Simulation summary

In the lab, Ta (Im-3m) shows a shear modulus of 69 GPa (bcc (A2)), a Young's modulus of 189 GPa (bcc), a C11 of 267 GPa (bcc), a C12 of 157 GPa (bcc, single crystal, 300 K, adiabatic) and a C44 of 81.8 GPa (bcc, single crystal, 300 K, adiabatic). Calculations on bcc Ta with PET-OMAD-S (machine-learned potential) yield a G_VRH of 25.75 GPa, an E_Hill of 73.68 GPa, an elastic constant C11 of 205.3 GPa, an elastic constant C12 of 163.3 GPa, an elastic constant C44 of 29.54 GPa and a maximum zone-centre vibrational frequency of the computational cell of 167.2 1/cm.

Calculations on trigonal AlBN2 (P3m1) (biaxial ε∥ = +2.4%, (10-10) plane) with PBEsol yield a G_VRH of 128.5 GPa, an E_Hill of 321.9 GPa, an energy relative to the unstrained structure of 15.72 meV/atom, an average in-plane normal stress (+ tensile, − compressive) of 12.50 GPa and a polycrystalline Poisson's ratio ν (Hill average) of 0.253.

When Sc2Si2O7 (C2/m) is measured, the Young's modulus is 229 GPa (beta (type C), ceramic, 300 K, nanoindentation). With PBEsol, we obtain for thortveitite-type Sc2Si2O7 a G_VRH of 72.50 GPa, an E_Hill of 190.0 GPa, a polycrystalline Poisson's ratio ν (Hill average) of 0.311, a polycrystalline longitudinal sound velocity of 8.829 km s⁻¹, a polycrystalline transverse sound velocity of 4.626 km s⁻¹ and a Debye temperature derived from elastic moduli of 682.5 K.

With PET-OMAD-S (machine-learned potential), we obtain for rhombohedral Sr2N (R-3m) a G_VRH of 8.00 GPa, an E_Hill of 20.43 GPa, an elastic constant C11 of 67.44 GPa, an elastic constant C12 of 29.30 GPa, an elastic constant C13 of 0.26 GPa and an elastic constant C33 of 9.38 GPa.

In the lab, CsCl (Pm-3m) shows a shear modulus of 10.1 GPa, a Young's modulus of 25 GPa (cubic, polycrystal, 293 K), a C11 of 36.44 GPa (single crystal, 298 K), a C12 of 8.82 GPa (CsCl type, single crystal, 298 K, adiabatic), a C44 of 8.04 GPa (CsCl type, single crystal, 298 K, adiabatic) and a Poisson's ratio of 0.266 (CsCl type, 298 K, Hill average from single-crystal constants, ultrasonic pulse). Calculations on alpha-CsCl with LDA yield a G_VRH of 14.18 GPa, an E_Hill of 35.74 GPa, an elastic constant C11 of 44.48 GPa, an elastic constant C12 of 15.07 GPa, an elastic constant C44 of 13.84 GPa and a polycrystalline Poisson's ratio ν (Hill average) of 0.261.

Calculations on rhombohedral NaNCO (R3m) with PBEsol yield a G_VRH of 5.40 GPa, an E_Hill of 15.20 GPa, an elastic constant C11 of 35.44 GPa, an elastic constant C12 of 12.53 GPa and an elastic constant C13 of 20.68 GPa.

Calculations on tetragonal TiNbTaAl5 (P4/mmm) with PET-MAD-S 1.6 (machine-learned potential) yield a G_VRH of 51.68 GPa, an E_Hill of 135.7 GPa, an elastic constant C11 of 154.1 GPa, an elastic constant C12 of 131.2 GPa, an elastic constant C13 of 82.46 GPa and an elastic constant C33 of 188.0 GPa.

With PET-MAD-S 1.6 (machine-learned potential), we obtain for monoclinic AgAu3Cu2Sn2 (Pm) a G_VRH of 15.82 GPa, an E_Hill of 44.91 GPa, a polycrystalline Poisson's ratio ν (Hill average) of 0.420, a polycrystalline longitudinal sound velocity of 3.062 km s⁻¹, a polycrystalline transverse sound velocity of 1.139 km s⁻¹ and a Debye temperature derived from elastic moduli of 146.6 K.

With PET-OMAD-S (machine-learned potential), we obtain for CsCl-type TaMo a G_VRH of 53.22 GPa, an E_Hill of 147.5 GPa, an elastic constant C11 of 315.0 GPa, an elastic constant C12 of 164.9 GPa, an elastic constant C44 of 42.16 GPa and a polycrystalline Poisson's ratio ν (Hill average) of 0.386.

With PBEsol, we obtain for tetragonal InGa2AlP4 (I-42m) a G_VRH of 44.83 GPa, an E_Hill of 113.3 GPa, an elastic constant C11 of 119.7 GPa, an elastic constant C12 of 59.27 GPa and an elastic constant C13 of 59.75 GPa.

As measured, unstrained ZnS (P63mc) has a shear modulus of 33.3 GPa (single crystal), a Young's modulus of 87.3 GPa (single crystal), a C11 of 122 GPa (single crystal, ultrasonic), a C12 of 66.3 GPa and a C13 of 50.9 GPa. With PBEsol, we obtain for hexagonal ZnS (biaxial ε∥ = +2.25%, (0001) plane) a G_VRH of 33.41 GPa, an E_Hill of 86.35 GPa, an elastic constant C11 of 114.5 GPa, an elastic constant C12 of 49.17 GPa and an elastic constant C13 of 40.16 GPa.

When unstrained SiC (phase not stated) is measured, the shear modulus is 170 GPa (ceramic, sintered plate, average of nine points, ultrasonic pulse-echo). When unstrained SiC (α, P63mc) is measured, the Young's modulus is 400 GPa (ceramic, sintered) and the Poisson's ratio is 0.14. Calculations on wurtzite SiC (biaxial ε∥ = +4.5%, (10-10) plane) with PBEsol yield a G_VRH of 169.2 GPa, an E_Hill of 376.3 GPa, an energy relative to the unstrained structure of 65.88 meV/atom, an average in-plane normal stress (+ tensile, − compressive) of 21.26 GPa and a polycrystalline Poisson's ratio ν (Hill average) of 0.112.

With PBEsol, we obtain for tetragonal MgZnTe2 (P-4m2) a G_VRH of 16.10 GPa, an E_Hill of 42.96 GPa, an elastic constant C11 of 70.10 GPa, an elastic constant C12 of 22.32 GPa and an elastic constant C13 of 36.10 GPa.

With SevenNet-0 (machine-learned potential), we obtain for RhTe (P63/mmc) a G_VRH of 23.39 GPa, an E_Hill of 65.92 GPa, an elastic constant C11 of 137.8 GPa, an elastic constant C12 of 110.7 GPa, an elastic constant C13 of 98.64 GPa and an elastic constant C33 of 205.4 GPa.

With PET-OMat-S (machine-learned potential), we obtain for half-Heusler ZrNiGe (F-43m) a G_VRH of 76.94 GPa, an E_Hill of 195.0 GPa, an elastic constant C11 of 250.4 GPa, an elastic constant C12 of 83.94 GPa, an elastic constant C44 of 73.02 GPa and a polycrystalline Poisson's ratio ν (Hill average) of 0.267.

As measured, BP (F-43m) has a shear modulus of 136 GPa, a Young's modulus of 324 GPa, a C11 of 354 GPa (single crystal, picosecond interferometry at room temperature), a C12 of 100 GPa (zincblende, 298 K, Brillouin scattering) and a C44 of 160 GPa (zincblende, 298 K, Brillouin scattering). Calculations on zincblende BP (F-43m) with PBEsol yield a G_VRH of 163.2 GPa, an E_Hill of 370.4 GPa, an elastic constant C11 of 345.6 GPa, an elastic constant C12 of 81.01 GPa, an elastic constant C44 of 187.7 GPa and a maximum zone-centre vibrational frequency of the computational cell of 811.2 1/cm.

Calculations on cubic ScAuGe (F-43m) with PET-OMAD-S (machine-learned potential) yield a G_VRH of 38.99 GPa, an E_Hill of 104.5 GPa, an elastic constant C11 of 138.7 GPa, an elastic constant C12 of 94.16 GPa, an elastic constant C44 of 56.71 GPa and a polycrystalline Poisson's ratio ν (Hill average) of 0.340.

When InP (F-43m) is measured, the shear modulus is 33 GPa, the Young's modulus is 89 GPa, the C11 is 102.2 GPa (single crystal, 298 K), the C12 is 57.6 GPa (single crystal, 298 K) and the C44 is 45.6 GPa (zincblende, 300 K). Calculations on InP with PBEsol yield a G_VRH of 32.03 GPa, an E_Hill of 82.81 GPa, an elastic constant C11 of 94.39 GPa, an elastic constant C12 of 52.67 GPa and an elastic constant C44 of 42.70 GPa.

With PBEsol, we obtain for monoclinic Li4MgZnSiGeO8 (Pm) a G_VRH of 45.74 GPa, an E_Hill of 117.7 GPa, a maximum zone-centre vibrational frequency of the computational cell of 881.3 1/cm and a formation energy referenced to the Pm phases of Li4Mg2SiGeO8 and Li4Zn2SiGeO8 of 1.402 meV/atom.

Calculations on rhombohedral B2PSb (R3m) (biaxial ε∥ = +1%, (0001) plane) with PBEsol yield a G_VRH of 106.4 GPa, an E_Hill of 246.5 GPa, an elastic constant C11 of 262.4 GPa, an elastic constant C12 of 47.20 GPa and an elastic constant C13 of 38.48 GPa.

Experiment gives BaO (Fm-3m) a shear modulus of 35.55 GPa (rock salt, single crystal, 298 K, Hill average from single-crystal constants, ultrasonic pulse), a C11 of 125.7 GPa (single crystal, 293 K, ultrasonic), a C12 of 50 GPa and a C44 of 34 GPa (NaCl structure). With PBEsol, we obtain for rocksalt BaO (Fm-3m) a G_VRH of 37.65 GPa, an E_Hill of 97.32 GPa, an elastic constant C11 of 136.1 GPa, an elastic constant C12 of 49.12 GPa and an elastic constant C44 of 34.19 GPa.

Calculations on trigonal Ga2AlP3 (P3m1) with PBEsol yield a G_VRH of 50.53 GPa, an E_Hill of 126.7 GPa, an elastic constant C11 of 162.3 GPa, an elastic constant C12 of 52.18 GPa and an elastic constant C13 of 42.40 GPa.

Calculations on tetragonal Co2ZrSi2 (I4/mmm) (at 5 gigapascals) with PET-OMAD-S (machine-learned potential) yield a G_VRH of 113.9 GPa, an E_Hill of 288.5 GPa, an elastic constant C11 of 320.5 GPa, an elastic constant C12 of 148.4 GPa, an elastic constant C13 of 140.3 GPa and an elastic constant C33 of 354.8 GPa.

With PET-MAD-S 1.6 (machine-learned potential), we obtain for WV2 (Fd-3m) (on the lattice of TaV2) a G_VRH of 61.63 GPa, an E_Hill of 165.3 GPa, an elastic constant C11 of 279.8 GPa, an elastic constant C12 of 120.3 GPa, an elastic constant C44 of 51.82 GPa and a polycrystalline Poisson's ratio ν (Hill average) of 0.341.

Calculations on Zn2SeTe (P-4m2) (-3.6% biaxial strain in the (001) plane) with PBEsol yield a G_VRH of 25.13 GPa, an E_Hill of 66.95 GPa, an elastic constant C11 of 111.8 GPa, an elastic constant C12 of 33.18 GPa and an elastic constant C13 of 52.45 GPa.

Calculations on trigonal TiRu3Al2 (P-3m1) with MACE-MPA-0 (machine-learned potential) yield a G_VRH of 116.9 GPa, an E_Hill of 295.0 GPa, an elastic constant C11 of 349.7 GPa, an elastic constant C12 of 119.1 GPa, an elastic constant C13 of 139.6 GPa and an elastic constant C33 of 357.9 GPa.

With SevenNet-0 (machine-learned potential), we obtain for TiRu2GeO8 (Immm) a G_VRH of 68.40 GPa, an E_Hill of 185.8 GPa, a maximum zone-centre vibrational frequency of the computational cell of 744.1 1/cm, a formation energy referenced to the Immm phases of TiRu3O8 and TiGe3O8 of 46.49 meV/atom, a polycrystalline Poisson's ratio ν (Hill average) of 0.358 and a polycrystalline longitudinal sound velocity of 7.267 km s⁻¹.

Calculations on delafossite CuGaO2 (R-3m) with PET-OMAD-S (machine-learned potential) yield a G_VRH of 55.56 GPa, an E_Hill of 149.6 GPa, an elastic constant C11 of 234.8 GPa, an elastic constant C12 of 87.75 GPa, an elastic constant C13 of 102.2 GPa and an elastic constant C33 of 487.4 GPa.

Calculations on trigonal CaAlSiH (P3m1) with PBEsol yield a G_VRH of 41.18 GPa, an E_Hill of 99.40 GPa, an elastic constant C11 of 157.7 GPa, an elastic constant C12 of 52.04 GPa, an elastic constant C13 of 27.93 GPa and an elastic constant C33 of 54.95 GPa.

Calculations on cubic Ca4SO3 (Pm-3m) with PET-MAD-S 1.6 (machine-learned potential) yield a G_VRH of 66.21 GPa, an E_Hill of 159.2 GPa, a maximum zone-centre vibrational frequency of the computational cell of 454.9 1/cm, a polycrystalline Poisson's ratio ν (Hill average) of 0.202, a polycrystalline longitudinal sound velocity of 7.662 km s⁻¹ and a polycrystalline transverse sound velocity of 4.681 km s⁻¹.

Experiment gives TiB (Pnma) a Young's modulus of 467 GPa (whisker) and a Debye temperature of 662 K (calorimetric, traces of TiB2, low-temperature specific heat). With PET-OMAD-S (machine-learned potential), we obtain for orthorhombic TiB (Pnma) a G_VRH of 163.3 GPa, an E_Hill of 379.0 GPa, a polycrystalline Poisson's ratio ν (Hill average) of 0.161, a polycrystalline longitudinal sound velocity of 9.286 km s⁻¹, a polycrystalline transverse sound velocity of 5.904 km s⁻¹ and a Debye temperature derived from elastic moduli of 885.4 K.

Experimentally, SnTe (Fm-3m) at ambient pressure has a shear modulus of 20.8 GPa (isotropic average of measured elastic constants), a Young's modulus of 51.2 GPa (ultrasonic pulse echo), a C11 of 112.5 GPa (298 K), a C12 of 7.5 GPa (298 K), a C44 of 11.72 GPa (298 K) and a Poisson's ratio of 0.267 (isotropic average of measured elastic constants). With PBEsol, we obtain for beta-SnTe (at 3 gigapascals) a G_VRH of 33.81 GPa, an E_Hill of 85.58 GPa, an elastic constant C11 of 172.6 GPa, an elastic constant C12 of 4.95 GPa, an elastic constant C44 of 16.44 GPa and a polycrystalline Poisson's ratio ν (Hill average) of 0.266.